DFT results

Crystal & Symmetry & Case & Functional & Remark & Result \\
\hline
TiCuBiO4 & P4mm, #99 & - & r2SCAN+rVV10 & - & volume 15.3 Å³ per atom \\
AuBaSe3 & P21/m, #11 & - & r2SCAN+rVV10 & - & plasma frequency 3.06 eV; rms Fermi velocity 10.3 ×10⁵ m/s; resistivity times mean free path 54.3 ×10⁻¹⁶ Ω m²; lowest plasma frequency 0.20 eV; highest plasma frequency 5.29 eV; resistivity times mean free path along best axis 18.2 ×10⁻¹⁶ Ω m² \\
Rb2Tl2Te2S & C2/m & - & HSE & - & theoretical band gap 0.00 eV \\
AuSc3 & Pnma, #62 & - & r²SCAN & - & mean Bader charge (Sc) 1.23 e; mean Bader charge (Au) -3.15 e \\
Ba2Au7Bi & P-4m2 & - & r²SCAN & - & permittivity at 633 nm (ε1) -6.6; permittivity at 633 nm (ε2) 14 \\
IrCa2C2 & P-3m1, #164 & - & r²SCAN & - & reflectance (450 nm) 42 %; reflectance (550 nm) 39 %; reflectance (633 nm) 35 %; reflectance (650 nm) 34 % \\
magnesium tetraphosphide & P21/c, #14 & point defect Ge_{P}, 4e site (0.4, 0.61, 0.1) & r2SCAN with HSE06 band edges & - & unpaired electrons (charge 0) 1; unpaired electrons (charge -1) 0.00 \\
scheelite-type ZnSrF4 & - & (001) surface plane, slab thickness = 8.7 Å & MACE-MPA-0 (machine-learned potential) & - & surface energy 0.43 J/m² \\
Pd2Ca2O5 & R-3m, #166 & - & r²SCAN & - & formation energy -1.53 eV per atom \\
Pt2TiHfSe8 & C2, #5 & - & GGA-PBEsol & doubtful: the gap is so narrow that the bands may be inverted & hole mass (harmonic mean over directions) 0.560 m_e \\
AgYSrTe2S & Cmcm, #63 & at T = 600 K & r2SCAN+rVV10 & - & lattice thermal conductivity 0.89 W/(m K); isotopically pure lattice thermal conductivity 0.89 W/(m K); lattice thermal conductivity in 100 nm grains 0.74 W/(m K); lattice thermal diffusivity 0.60 mm²/s; isochoric heat capacity 1.49 MJ/(m³ K); heat capacity weighted anharmonic linewidth percent of frequency 6.4 \\
α-FeSi2 on Si(111), with segregated Ba & - & - & r²SCAN & - & interface energy 1.23 J/m² \\
PbCo2Lu2 & Cmmm, #65 & - & r²SCAN & - & sizes of spin moments (with spin-orbit coupling, Co) 1.58 μB \\
NbOICl2 & C2, #5 & - & r2SCAN+rVV10 & - & energy above hull 3 meV/atom; cohesive energy 4.46 eV/atom; density 3.91 g/cm³; formation energy with spin-orbit coupling -1.718 eV/atom \\
double perovskite ErNaCs2Cl6 & - & point defect Er_{i} & r2SCAN+rVV10 with HSE06 band edges & - & unpaired electrons outside 4f shells (charge +3) 0.00; unpaired electrons outside 4f shells (charge +2) 1; unpaired electrons outside 4f shells (charge +1) 2; unpaired electrons outside 4f shells (charge -1) 2 \\
RhNi2Ca2Ge2 & Pmma, #51 & - & r²SCAN & - & electrons per atom (filled shells, Ge 4p) 3.5; band centre from the Fermi level (filled shells, Ge 4p) -3.14 eV \\
CdRh3Lu2 & P-3m1, #164 & - & r²SCAN & - & plasma frequency 4.51 eV; rms Fermi velocity 8.37 ×10⁵ m/s; resistivity times mean free path 20.5 ×10⁻¹⁶ Ω m²; lowest plasma frequency 4.26 eV; highest plasma frequency 4.62 eV; resistivity times mean free path along best axis 19.7 ×10⁻¹⁶ Ω m² \\
NiTbGe3 & Cmmm, #65 & - & r²SCAN & - & field gradient Vzz (Ni) -3.54 ×10²¹ V/m²; field gradient's asymmetry (Ni) 0.07; quadrupole coupling size (Ni) 13.9 MHz; highest NQR line (Ni) 6.94 MHz \\
Al6YLa5 & Immm, #71 & - & r²SCAN & - & field gradient Vzz (Y) -1.67 ×10²¹ V/m²; field gradient's asymmetry (Y) 0.65 \\
Au3Mg2Sc2 & R-3m, #166 & - & r²SCAN & - & resistivity times mean free path along worst axis 18.5 ×10⁻¹⁶ Ω m² \\
Zn3Se2S & Cc & - & r²SCAN & - & gap slope with pressure 63.9 meV/GPa; theoretical gap slope with log volume -4.43 eV; theoretical least direct gap slope with log volume -4.43 eV; hydrostatic bulk modulus 69.3 GPa \\
LuBa2Si2O2S4F3 & P4/mmm, #123 & - & PBEsol ΔSCF, scaled to measurement & - & estimated energy of Ce³⁺'s lowest 4f-5d absorption 2.70 eV \\
Ra2PI & R-3m, #166 & - & r2SCAN+rVV10 & - & energy above hull 0.0 meV/atom; cohesive energy 3.66 eV/atom; density 5.81 g/cm³; formation energy with spin-orbit coupling -1.567 eV/atom \\
SrCs3Ge2Cl9 & P-3m1, #164 & - & r2SCAN+rVV10 & - & field gradient Vzz (Sr) -0.26 ×10²¹ V/m²; field gradient's asymmetry (Sr) 0.00; quadrupole coupling size (Sr) 1.93 MHz; highest NQR line (Sr) 0.322 MHz; field gradient Vzz (Ge) 0.083 ×10²¹ V/m²; field gradient's asymmetry (Ge) 0.00 \\
MgCaSrF6 & P-31c, #163 & - & r²SCAN & - & electron mass (in the ab plane) 0.58 m_e; electron mass (along c) 0.56 m_e \\
CsTbSe4 & P4/nbm & - & r2SCAN+rVV10 & - & electron mass (in the ab plane) 0.35 m_e; electron mass (along c) 2.6 m_e \\
Cu3HfTa3O11 & C2/c & - & r2SCAN+U & - & volume 11.9 Å³ per atom \\
Cr4VTa & F-43m, #216 & - & r²SCAN & - & states at the Fermi level per eV per atom of its element (Ta 5d) 0.64; states at the Fermi level per eV per atom of its element (V 3d) 1.33; states at the Fermi level per eV per atom of its element (Cr 3d) 0.94 \\
MnMgF6 & R-3, #148 & - & r2SCAN+U and HSE06 & - & static dielectric constant 5.2 \\
C22H28N6O8Zn & P-1, #2 & - & r2SCAN+SOC & - & valence spin splitting 0.00 meV; valence spin splitting coefficient α 0.00 eV Å; conduction spin splitting 0.00 meV; conduction spin splitting coefficient α 0.00 eV Å \\
SnHgTl2Se4 & I-42m, #121 & - & HSE06+SOC & - & undoped Seebeck coefficient (600 K) 21 μV/K; undoped Seebeck coefficient (900 K) -56 μV/K \\
ordered Ba0.25Sr0.75O & Pm-3m, #221 & - & r²SCAN & - & electron Frohlich coupling 2.95; electron polaron binding 159 meV; electron polaron mass 1.0 m_e; hole Frohlich coupling 5.10; hole polaron binding 285 meV; mean longitudinal polar phonon 52 meV \\